First-principles data

Compound  Space group  System  Method  Remark  Computed band gap [eV]  observed
NiAs-type vanadium monosulfide  -  external pressure of 10 GPa  PBEsol  -  0.0  -
tetragonal ordered Sn₀.₃Si₀.₇  I-4m2  -  mTASK  doubtful: so small a gap may close between the k-points  0.1  -
monoclinic Sr₂OsN₂  C2/m  -  HSE06  -  0.2  -
ScAlO3  P21/m  (010) surface, 11.3 Å film  HSE06  -  5.0  -
monoclinic Bi₁₀Mo₃O₂₄  C2  -  GW (G0W0@r2SCAN)  -  4.3  -
triclinic C₁₈H₃₂N₈O₆PtS₄  P-1  -  HSE06  -  2.0  -
cubic NbRuP  F-43m  -  rSCAN  -  0.4  -
δ-lanthanum metaborate  -  -  HSE06  -  6.9  -
orthorhombic AgSbOS  Pbcm  -  r2SCAN  -  1.7  -
Cu3AsS3Se  Cm  -2.25% biaxial strain in the (010) plane  MS-PBEl  -  0.0  -
monoclinic Li₆YLuAs₄  C2/m  (100) plane strained biaxially by +1%  HSE06  -  0.6  -
Na4IrO5  P-1  -  HSE06  -  2.2  -
CsPdCr2O8  P-3  -  HSE06  -  1.7  -
Zr3WN6  Cmc21  -  GW (G0W0@r2SCAN)  -  2.6  -
orthorhombic AgCd₂GaS₄  Pmn2₁  -  rev-vdW-DF2  -  0.9  band gap = 2.28 eV (single crystal, 297 K, optical absorption edge)
rhombohedral ZrAl₈C₇  R-3m  -  HSE06  -  0.3  -
tetragonal IrAgZn₂  P4/mmm  -  r2SCAN  -  0.0  -
Y2Si2O7  P21/m  -  HSE06  -  7.1  -
triclinic Nb₂MoO₈  P1  -  HSE06  -  3.5  -
rhombohedral Ti₂Sn(PO₄)₃  R-3c  -  HSE06  -  0.3  -
tetragonal Y₃Ag₂  P4/mbm  spin-restricted  r2SCAN+rVV10  -  0.0  -
Fe2Si  P-3m1  -  HSE06  -  0.0  -
monoclinic SrBiAlS₄  P2₁/m  -  HSE06  -  2.6  -
monoclinic Na₂ZnSbH  P2₁/m  -  r2SCAN  -  1.8  -
La2AgAuO4  P-1  +2% uniaxial strain along [010]  DD-r2SCANH  -  3.4  -
tetragonal Sr₂Ag₂PtO₂Se₂  I4/mmm  -  HSE06  doubtful  0.5  -
rhombohedral S  R-3  -2.25% biaxial strain in the (11-20) plane  DD-r2SCANH  -  3.9  unstrained S (Fddd): band gap = 2.6 eV (300 K)
monoclinic CuSnBiSe₃  P2₁/m  (001) facet, 8.8 Å slab  r2SCAN  -  0.8  -
tetragonal KCuFe₂Se₄·H₂O  P4₁  -  HSE06  -  1.5  -
orthorhombic MgY₃Pd₂CuAl₂  Amm2  -  HSE06  -  0.0  -
tetragonal Cr₂FeGaN  P4/mmm  -  r2SCAN  -  0.0  -
magnesium aluminate spinel  Fd-3m  -1.5% axial strain in the [111] direction  WC  -  5.3  -